DFT results

r²SCAN+rVV10 predicts that Sm3(BO3)S3 (space group P-1) has a volumetric mass density of 5.83 g/cm3 and an energy relative to competing phases of -8 meV/atom.
r²SCAN gives SnSi3 (space group P3m1) (+2% biaxial strain in the (0001) plane) a lattice constant a of 4.106 Å, a c-axis lattice parameter of 6.648 Å, a volumetric mass density of 3.472 g/cm3, an average nearest-neighbor distance ⟨d_NN⟩ of 2.442 Å, a shortest Si–neighbor distance in the first coordination shell of 2.369 Å and a largest Si–ligand distance in the first coordination shell of 2.614 Å.
MACE-MPA-0 (machine-learned potential) gives LiMg2Ga (space group Fm-3m) a longitudinal wave velocity of the polycrystalline aggregate of 4.433 km s⁻¹, a S-wave velocity of the polycrystalline material of 2.469 km s⁻¹ and a θ_D^el of 309.5 K.
HSE06 predicts that ordered Mg0.8Zn0.2S (space group R-3m, #166) has a calculated direct band gap of 3.37 eV.
PET-OMat-S (machine-learned potential) predicts that ordered Ga0.5Al0.5P (space group P3m1, #156) has a V/N of 21 A^3/atom.
r²SCAN predicts that Cs3AgCl2 (space group P4/mmm, #123) has an E_form of -1.5 eV per atom.
r²SCAN+rVV10 gives Ag3TaTe4 (space group P-43m, #215) a net magnetic moment μ of 0.0 μB per atom.
r²SCAN predicts that KFe2F7 (space group I4/mmm, #139) has an E_form of -2.7 eV per atom.
r²SCAN+rVV10 predicts that CaMgCdBr6 (space group P312, #149) has an E_form of -1.7 eV per atom.
GGA-PBE gives TiNbC2 (space group P4/mmm, #123) a V/N of 11 A^3/atom.
r²SCAN gives Ti3Ir2PdGa3 (space group P-62m, #189) a net magnetic moment μ of 0.0 μB per atom.
WC predicts that a two-dimensional crystal of ordered Sn0.5Ge0.5S0.5Se0.5 (uniaxially strained by +2% along a shortest lattice vector) has a calculated minimum vertical band gap of 1.027 eV.
HSE06 predicts that RhSeCl (space group P63mc) has a calculated direct band gap of 2.54 eV.
In the lab, In2S3 (β, I41/amd) shows a smallest direct gap of 2.03 eV (300 K, optical). r²SCAN+D3(BJ) gives In2S3 (space group R-3m, #166) a calculated minimum vertical band gap of 1.409 eV.
Experiment gives unstrained MgAl2O4 (Fd-3m) a volume of 9.45 Å³/atom (diffraction). rigid-ion Morse (force field) gives MgAl2O4 spinel (space group Fd-3m) (-2% uniaxial strain along [001]) a V/N of 9 A^3/atom.
PBEsol on HSE06 bands+SOC gives rhombohedral Al4C3 a μ_h (⊥ c, 300 K) of 28.39 cm2/V·s, a hole mobility along the c axis at room temperature of 10.96 cm2/V·s, an average hole mobility in the strained plane at room temperature of 28.39 cm2/V·s and a hole mobility perpendicular to the strained plane at room temperature of 10.96 cm2/V·s.